At the OFR2 level, SrAuZnSi2 [I-4m2] shows an atomic volume of 19 Å^3/atom.

According to WC, TiMn2 [I4/mmm] has an atomic volume of 12 Å^3/atom. Experiment gives TiMn2 (P63/mmc) a volume of 13.38 Å³/atom (diffraction).